{"formula": "tetragonal Al2PSb", "sg": "P-4m2, #115", "case": "uniaxial ε_[001] = +1.5%, ε⊥ = 0", "xc": "LDA", "calculated smallest direct gap [eV]": 0.538}
{"formula": "BiHgO2I", "sg": "C2/c", "xc": "HSE06", "calculated band gap [eV]": 2.34}
{"formula": "orthorhombic lithium thioantimonate", "sg": "Pmn21, #31", "xc": "PBEsol", "net moment [μB per atom]": 0.00}
{"formula": "orthorhombic Sr-Mg-Zn compound SrMg4Zn", "sg": "Cmcm, #63", "xc": "r²SCAN", "net moment [μB per atom]": 0.00}
{"formula": "trigonal ScInAlN3 (scandium indium aluminum nitride)", "sg": "P3m1, #156", "xc": "LDA", "shear modulus (Hill average) [GPa]": 136.3, "Young's modulus (Hill average) [GPa]": 341.2, "elastic constant C11 [GPa]": 434.0, "elastic constant C12 [GPa]": 143.2, "elastic constant C13 [GPa]": 110.5}
{"formula": "hexagonal Ni3GeTe2", "sg": "P63/mmc, #194", "observed": "density = 7.89 g/cm³ (hexagonal, X-ray density)", "xc": "PBE", "density [g/cm³]": 7.26, "energy above competing phases [meV/atom]": -2, "cohesive energy [eV/atom]": 4.07, "states at Fermi level [per eV per atom]": 0.61}
{"formula": "Al2AsSb", "sg": "P-4m2", "xc": "r²SCAN", "hole mass (harmonic mean over directions) [m_e]": 0.222, "shear modulus (Hill average) [GPa]": 37.82, "Young's modulus (Hill average) [GPa]": 94.90, "elastic constant C11 [GPa]": 122.0, "elastic constant C12 [GPa]": 24.53}
{"formula": "rhombohedral lithium aluminum disulfide", "sg": "R-3m, #166", "xc": "r²SCAN", "density [g/cm³]": 2.56, "energy above competing phases [meV/atom]": 71, "cohesive energy [eV/atom]": 4.17}
{"formula": "orthorhombic Be2MnI6 (beryllium manganese iodide)", "sg": "Ibam, #72", "xc": "r2SCAN+U", "net moment [μB per atom]": 0.00}
{"formula": "monoclinic BaGaSiH", "sg": "Cm, #8", "observed": "BaGaSiH (P3m1): volume = 21.11 Å³/atom (diffraction)", "xc": "PBEsol", "volume [Å³ per atom]": 19.9}
{"formula": "Fe3Ge", "sg": "Fm-3m", "xc": "r²SCAN", "energy of formation [eV per atom]": -0.01}
{"formula": "tetragonal Lu-Ac-Ir compound Lu3AcIr4(001) surface", "sg": "P4/mmm, #123", "case": "alt. termination", "xc": "r²SCAN", "surface energy [J/m²]": 2.00}
{"formula": "AuCu3-type YPt3", "xc": "PBEsol", "resistivity at 300 K of a square wire 8 nm wide [μΩ cm]": 24.3}
{"formula": "tetragonal CaPd2Si2 (calcium palladium silicide)", "sg": "I4/mmm, #139", "xc": "PBE", "density of states within about 0.2 eV of the Fermi level [states/eV per atom]": 0.521}
{"formula": "CsCl-type RhIn", "sg": "Pm-3m, #221", "xc": "PBE", "energy of formation [eV per atom]": -0.39}
{"formula": "hexagonal boron nitride", "sg": "P-6m2, #187", "case": "2D sheet, N = 4 layers", "xc": "LDA", "cleavage energy [J/m²]": 0.16}